DFT results

InSbO4 (No. 13), ISPIN = 1 | r²SCAN | density: 6.89 g/cm³ | cohesive energy: 4.43 eV/atom [lab value: InSbO4 (tetragonal, P42/mnm): density 6.89 g/cm³ (calculated from lattice parameters)]
La9Co2In3 (No. 164) | r²SCAN | field gradient Vzz (Co): -0.22 ×10²¹ V/m² | field gradient's asymmetry (Co): 0.00 | quadrupole coupling size (Co): 2.19 MHz | highest NQR line (Co): 0.470 MHz
SrRuGe (No. 129) | HSE06 | theoretical band gap: 0.00 eV
natisite-type Na2TiGeO5, neutral Ge-site vacancy, 36-atom supercell | B1WC | theoretical widest gap near the Fermi level: 2.419 eV | theoretical gap between filled and empty levels: 2.419 eV | net spin moment of the cell: 4 μB | largest spin moment on one atom: 0.809 μB
LiC6 (No. 166) | r²SCAN | phonon-limited resistivity at 300 K along the best direction in r2SCAN: 2.70 μΩ cm | ratio of the highest to the lowest resistivity by direction in r2SCAN: 7.96 | phonon-limited resistivity at 77 K by Ziman's formula in r2SCAN: 0.26 μΩ cm | rise of the phonon-limited resistivity with temperature at 300 K in r2SCAN: 0.634 % per K | Drude lifetime of the electrons at 300 K in r2SCAN: 36.1 fs | plasma energy in r2SCAN: 5.96 eV [lab value: LiC6 (P6/mmm): plasma energy 5.5 eV (in the basal plane, optical reflectance)]
Nb14RhPd (No. 65) | r²SCAN | mean Bader basin volume (Nb): 17.1 Å³ | mean Bader basin volume (Rh): 20.4 Å³ | mean Bader basin volume (Pd): 19.8 Å³
RbCdMoF6 (Imma) | HSE06 | sizes of the largest moments within atomic spheres (Mo): 1.73 μB
Ca6Cd2As2S5 (R-3m) | HSE06 | theoretical band gap: 1.24 eV
Sr3MgCdAs2Se2 (No. 160) | an optimally tuned hybrid with spin-orbit coupling | theoretical band gap: 2.18 eV
Rb3Bi2Br9 (No. 14) | r2SCAN+rVV10 | energy above hull: 0.0 meV/atom | cohesive energy: 2.87 eV/atom | density: 4.53 g/cm³ | formation energy with spin-orbit coupling: -1.320 eV/atom [lab value: Rb3Bi2Br9 (phase not stated): density 4.51 g/cm³ (single crystal)]
BaPa2O6 (No. 164) | r²SCAN | electron mass (in the ab plane): 8.8 m_e | electron mass (along c): 19 m_e
LaPtSi (No. 109), -1.5% (001) biaxial strain | HSE12 (remark: without LO-TO splitting) | top optical phonon: 333 cm⁻¹
neodymium monoselenide (100) [Fm-3m]/Hf5Te4(110) [I4/m] | r2SCAN+rVV10 | work of separation: 0.88 J/m² | shortest distance across: 3.01 Å | contact potential: -1.02 eV
zinc sulfide (100) [F-43m]/HZO(001) [P-1] [baddeleyite (001)] interface | r2SCAN+rVV10 with HSE06 band edges | valence offset (film less substrate): 2.35 eV | conduction offset (film less substrate): 0.389 eV
La2Mo3O12 (C2/c) | r²SCAN | electrons per atom (filled shells, O 2p): 4.7 | band centre from the valence band top (filled shells, O 2p): -1.85 eV
NbMnCoIr (Pmmm) | r²SCAN | absorption of a small sphere in water (400 to 700 nm): 8.6 μm²/μm³ | absorption of a small sphere in water (700 to 1350 nm): 4.3 μm²/μm³
HfSn3O8 (No. 6), lattice fixed to that of HfTi3O8 | HSE06+BSE | binding energy of the lowest direct exciton: 1.047 eV | energy of the lowest bright exciton: 3.109 eV | refractive index at 589 nm with excitons: 1.924
ScAsS3 (No. 62), Ge dopant on an As site | r2SCAN+rVV10 with HSE06 band edges (remark: further charges may be stable) | emission width at 300 K (electron capture at charge 0): 0.28 eV
Ba3CdTa2O9(0001) surface (No. 164), outermost layer half a layer of Cd, subsurface Ba | r²SCAN | outer atoms move out from slab middle (Cd): -0.30 Å
Sr2RuAlO6 (Fm-3m) | HSE06 (remark: not the ground state) | largest spin moment on one atom: 2.065 μB
MgSc2SnO6 (No. 146), at 12 GPa | LDA | volume: 10.5 Å³ per atom
Ag3Cu3P2S8 (P1) | r²SCAN (remark: signs depend on the cell's orientation) | second-harmonic coefficient (d11): 22.1 pm/V | second-harmonic coefficient (d12): -13.2 pm/V | second-harmonic coefficient (d31): 10.4 pm/V | second-harmonic coefficient (d32): -9.21 pm/V | second-harmonic coefficient (d13): -8.83 pm/V | second-harmonic coefficient (d23): 6.43 pm/V
alpha-quartz BeF2 (No. 152) | r²SCAN | volume: 10.8 Å³ per atom [lab value: volume 11.21 Å³/atom (100 K, diffraction)]
GeIrTe (No. 14) | r2SCAN+SOC (remark: The undoped crystal's own electrons and holes change the coefficient by 10 μV/K or more up to 10¹⁸ per cm³ at 900 K, and the second set's often at heavier doping and lower temperature too. Those values hang on the gap, and on giving electrons and holes the same relaxation time. r2SCAN usually makes a gap too narrow. HSE06 gives these bands a gap of 1.32 eV) | undoped Seebeck coefficient with scattering by density of states (600 K): -86 μV/K | undoped Seebeck coefficient with scattering by density of states (900 K): 42 μV/K
CaZnSn (P63mc), (10-10) surface, 8.0 Å film | r²SCAN | density of states within about 0.2 eV of the Fermi level: 0.569 states/eV per atom
monoclinic HfO2 (No. 14), defect pair of interstitial H and a Sc dopant on a Hf site | HSE06 | transition level above valence band (+1/0): 0.32 eV | transition level below conduction band (+1/0): 5.36 eV | transition level above valence band (0/-2): 4.37 eV | transition level below conduction band (0/-2): 1.32 eV
Sr3GeO(010) [Pnma]/HZO(001) [P-1] [baddeleyite (001)] | r2SCAN+rVV10 | work of separation: 1.65 J/m² | shortest distance across: 1.93 Å | interface dipole: -0.99 eV
Mn2ReFeB4 (No. 6) | PET-OMat-S (machine-learned potential) | shear modulus (Hill average): 141.3 GPa | Young's modulus (Hill average): 357.6 GPa | highest zone-centre vibration of the computed cell: 750.2 cm⁻¹ | energy of mixing from Mn3FeB4 and Re3FeB4 in the Pm structure: -7.952 meV/atom | Poisson's ratio (Hill average): 0.265 | longitudinal speed of sound in a polycrystal: 6.893 km/s
InGeSe (No. 166) | r2SCAN+rVV10 | highest phonon frequency: 279 cm-1 | mean phonon frequency: 150 cm-1 | Debye temperature of the mean phonon frequency: 288 K | widest phonon gap: 14 cm-1 | zero point energy: 27.9 meV/atom | isochoric specific heat at 298 K: 0.266 J/(g K)
LaY3Sc4O12 (No. 6) | HSE06 | theoretical band gap: 6.14 eV
SrSc(BO3)2 (No. 148) | r²SCAN | states at the Fermi level per eV per atom of its element (Sr 4d): 0.063 | states at the Fermi level per eV per atom of its element (Sc 3d): 0.14 | states at the Fermi level per eV per atom of its element (B 2p): 0.010 | states at the Fermi level per eV per atom of its element (O 2p): 0.90
Tl3Fe2Cl9 (No. 164) | r2SCAN+U+rVV10 shifted to the HSE06 gap | onset of direct absorption at 1 per μm: 2.94 eV | theoretical onset above band gap: 0.20 eV | onset of direct absorption at 10 per μm: 3.03 eV | direct absorption at 589 nm: 0.00 per μm | efficiency of an ideal solar cell 0.5 μm thick by direct absorption: 5.1 %